{"compound": "rock salt ZrN", "method": "PBEsol with the coupling to phonons", "Sommerfeld coefficient [mJ/(mol K²)]": 2.58, "experimental value": "Sommerfeld coefficient 2.66 mJ/(mol K²) (nearly stoichiometric composition)"}
{"compound": "AlCr2C MAX phase", "method": "PBEsol with the coupling to phonons", "Sommerfeld coefficient [mJ/(mol K²)]": 8.02, "experimental value": "Sommerfeld coefficient 17.148 mJ/(mol K²) (AlCr2C type, specific heat)"}
{"compound": "YRh4B4", "space_group": "P42/nmc", "method": "PBEsol with the coupling to phonons", "Sommerfeld coefficient [mJ/(mol K²)]": 23.13, "experimental value": "Sommerfeld coefficient 27.99 mJ/(mol K²) (CeCo4B4 type, heat capacity)"}
{"compound": "rock salt ScS", "space_group": "Fm-3m, #225", "method": "PBEsol with the coupling to phonons", "Sommerfeld coefficient [mJ/(mol K²)]": 4.10, "experimental value": "Sommerfeld coefficient 5.16 mJ/(mol K²) (below 9 K, from the specific heat, on a polycrystal)"}
{"compound": "MgCu2-type Al2La", "method": "PBEsol with the coupling to phonons", "Sommerfeld coefficient [mJ/(mol K²)]": 7.60, "experimental value": "Sommerfeld coefficient 11.01 mJ/(mol K²) (from the low-temperature heat capacity, on a polycrystal)"}
{"compound": "rock salt YS", "space_group": "Fm-3m, #225", "method": "PBEsol with the coupling to phonons", "Sommerfeld coefficient [mJ/(mol K²)]": 3.33, "experimental value": "Sommerfeld coefficient 3 mJ/(mol K²) (single crystal, low-temperature specific heat)"}
{"compound": "B1 NbC", "method": "PBEsol with the coupling to phonons", "Sommerfeld coefficient [mJ/(mol K²)]": 3.02, "experimental value": "Sommerfeld coefficient 2.6 mJ/(mol K²) (low-temperature specific heat)"}
{"compound": "LaCuSb2", "space_group": "P4/nmm", "method": "PBEsol with the coupling to phonons", "Sommerfeld coefficient [mJ/(mol K²)]": 4.36, "experimental value": "Sommerfeld coefficient 4.64 mJ/(mol K²) (by relaxation calorimetry, on a single crystal)"}
{"compound": "tetragonal Ni2LuB2C", "space_group": "I4/mmm, #139", "method": "PBEsol with the coupling to phonons", "Sommerfeld coefficient [mJ/(mol K²)]": 14.92, "experimental value": "Sommerfeld coefficient 19.5 mJ/(mol K²) (single crystal)"}